DFT results

* Ca2O(OH)2 in P-3m1: HSE06 theoretical lowest direct bandgap 5.66 eV, theoretical band gap with SOC 5.65 eV
* cubic Ba4NpZr3O12 in Im-3m: r2SCAN shifted to the HSE06 gap direct absorption onset at α = 10 μm⁻¹ 6.30 eV, α_dir(589 nm) 0.00 per μm, theoretical maximum power conversion efficiency of a 0.5 μm thick solar cell from direct absorption 2.5 %
* VO3 in R-3m: PBEsol (remark: doubtful) mean atomic volume 12 Å^3/atom
* rhombohedral Sr3ZnRhO6 in R-3c, 3d core orbital of rhodium, reference: rhodium, in space group 225: r²SCAN initial-state contribution to the core-level shift 0.75 eV
* rhombohedral Sc2BiSe in R-3m: r²SCAN Drude plasma energy ħΩ_p 3.64 eV, rms band velocity at the Fermi level 4.78 ×10⁵ m/s, ρ0λ product 18.3 ×10⁻¹⁶ Ω m², minimum unscreened plasma frequency 2.89 eV, maximum plasma frequency 3.97 eV, resistivity scaling figure of merit ρλ for the best axis 15.6 ×10⁻¹⁶ Ω m²
* tetragonal SrFe2P2 in I4/mmm, (0 0 1)-oriented surface, outermost layer half a layer of Sr, subsurface P: r²SCAN atom-projected moment m of the Fe atoms closest to the surface 2.51 Bohr magnetons
* hexagonal Pd6BiSb2 in P-62m, 121Sb Mössbauer parameters: r²SCAN antimony isomer shift referenced to InSb 0.35 mm/s, electric quadrupole interaction parameter eQV_zz for antimony -8.31 mm/s, EFG Vzz (Sb) 18.9 ×10²¹ V/m², Sb quadrupolar asymmetry parameter ηQ 0.00
* monoclinic Y6C3Te2 in C2/m: r²SCAN mean Y Bader volume 17.8 Å3, mean C Bader volume 22.9 Å3, mean Te Bader volume 41.5 Å3
* ZnAl2Te4(100)/Sr2Nb2O7(010) interface: r2SCAN+rVV10 work per unit area to separate the interface into two free surfaces 0.18 J/m2, shortest film–substrate distance 3.20 Å, interface dipole potential -0.49 eV
* orthorhombic SrCuZn2F8 in Cmmm: r²SCAN mean atomic volume 13 Å^3/atom
* tetragonal LaMgGa3 in I-4m2: r²SCAN Drude plasma energy ħΩ_p 3.70 eV, rms band velocity at the Fermi level 4.74 ×10⁵ m/s, ρ0λ product 18.7 ×10⁻¹⁶ Ω m², minimum unscreened plasma frequency 3.38 eV, maximum plasma frequency 4.27 eV, resistivity scaling figure of merit ρλ for the best axis 13.7 ×10⁻¹⁶ Ω m²
* vacancy-ordered double perovskite Rb2PtCl6, biaxially strained by +0.5% in the (001) plane: r²SCAN frequency of the lowest Γ-point optical mode (negative values denote imaginary frequencies) 48.27 cm-1, average ε∞ 3.090, long-wavelength index of refraction (isotropic average) 1.758, birefringence (ne − no) 0.000 [experiment: unstrained Rb2PtCl6 (Fm-3m): refractive index = 1.817 (powder, at 589 nm, grain immersion in white light)]